r2SCAN+D3(BJ) predicts that C₄N₅S₃ [P1̄] (-1% biaxial strain in the (100) plane) has a volume of 13.4 Å³/atom. When unstrained C4N5S3 (P-1) is measured, the volume is 13.91 Å³/atom (293 K, diffraction).

r2SCAN+rVV10 gives NbSnSSe3 [Cm] a volume of 24.4 Å³/atom.